First-principles data

DFT (r2SCAN) predicts that Ho2Cu2GaSi [P3m1, trigonal] has a resistivity at 300 K of a square wire 8 nm wide in r2SCAN of 60.2 μΩ cm. MEAM (force field) gives L10 TiAl (-1.5% (001) biaxial strain) a volume of 16.3 Å³ per atom. DFT (r2SCAN) predicts that Cr3TiS6 [Cmc21] has a net magnetic moment of 0.00 μB per atom. EAM (force field) gives TiTaW2 [P4/mmm, tetragonal] a volume of 16.7 Å³ per atom. DFT (r2SCAN) gives hexagonal VB2 (external pressure of 15 GPa) a volume of 7.4 Å³ per atom. In the lab, VB2 (P6/mmm) at ambient pressure shows a volume of 7.82 Å³/atom (diffraction). optB86b-vdW predicts that Cd(OH)F [Pmn21, orthorhombic] has a volume of 11.6 Å³ per atom. DFT (r2SCAN) gives MnPdH3 [C2/c, monoclinic] a largest atomic moment of 3.49 μB, a magnetisation of 0.00 T, a size of the spin polarisation at Fermi level of 0.0 % and a lead of parallel spins over the best other order of -103 meV per magnetic atom. hybrid DFT (HSE06) gives LiGaSi2N4 [Cc, monoclinic] a theoretical band gap of 4.90 eV. DFT (r2SCAN) predicts that AgAl [P-3m1] has a resistivity at 300 K of 8.4 μΩ cm. DFT (PBE) gives a phosphorus substitutional on carbon (next to 3 Si and 1 Sn) in ordered Sn0.5Si0.5C [P63mc, hexagonal] (site fraction 1/16) (remark: doubtful) a theoretical widest gap near the Fermi level of 0.408 eV. DFT (PBE) gives delafossite PtCoO2 a lattice constant a of 2.853 Å, a lattice constant c of 17.91 Å, a density of 11.29 g/cm³, a mean distance to the nearest neighbour of 1.938 Å, a shortest distance from Co to its first shell of neighbours of 1.914 Å and a longest distance from Co to its first shell of neighbours of 1.914 Å. In experiments on PtCoO2 (R-3m), a = 2.82, c = 17.8 Å (delafossite). r2SCAN+U+rVV10 gives GdMnO3 [Pnma, orthorhombic] a largest atomic moment of 6.85 μB, a magnetisation of 0.61 T and a lead of parallel spins over the best other order of -12 meV per magnetic atom.